{"compound": "Sn3As4", "space_group": "R-3", "method": "r2SCAN", "bulk modulus [GPa]": 74}
{"compound": "Os3H", "space_group": "R-3c", "method": "r2SCAN", "bulk modulus [GPa]": 402}
{"compound": "LaRu2In2C", "space_group": "P4/mmm", "method": "PBEsol", "bulk modulus [GPa]": 143}
{"compound": "Cs2K2Mg4Sb3As", "space_group": "I4mm", "method": "PET-OMat-S+D3(BJ) (machine-learned potential)", "bulk modulus [GPa]": 22}
{"compound": "Y3Ni2Ga7", "space_group": "Cmmm", "method": "r2SCAN", "bulk modulus [GPa]": 94}
{"compound": "ordered SnTe0.25Se1.75", "space_group": "R3m", "method": "r2SCAN", "bulk modulus [GPa]": 36}
{"compound": "Sr2Ag3AuAl4", "space_group": "P-4m2", "method": "r2SCAN", "bulk modulus [GPa]": 66}
{"compound": "YMg4Pt", "space_group": "Pmma", "method": "r2SCAN", "bulk modulus [GPa]": 57}
{"compound": "RbBaHgSb", "space_group": "F-43m", "method": "vdW-DF3-opt2", "bulk modulus [GPa]": 25}
{"compound": "Nd2ReC2", "space_group": "Pnma", "method": "r2SCAN", "bulk modulus [GPa]": 114}
{"compound": "CaLa2Ir2", "space_group": "P4/mbm", "method": "r2SCAN", "bulk modulus [GPa]": 78}
{"compound": "Cs2PoF6", "space_group": "P-3m1", "method": "r2SCAN", "bulk modulus [GPa]": 23}
{"compound": "cubic KMnF3", "method": "r²SCAN+U", "bulk modulus [GPa]": 69, "experiment": "bulk modulus = 64.9 GPa (adiabatic)"}
{"compound": "Sc6Sb2TeI6", "space_group": "P-3m1", "method": "r2SCAN", "bulk modulus [GPa]": 19}
{"compound": "BiSc3Te2", "space_group": "Cmcm", "method": "r²SCAN+rVV10", "bulk modulus [GPa]": 68}
{"compound": "TiVB2", "space_group": "Amm2", "method": "r2SCAN", "bulk modulus [GPa]": 247}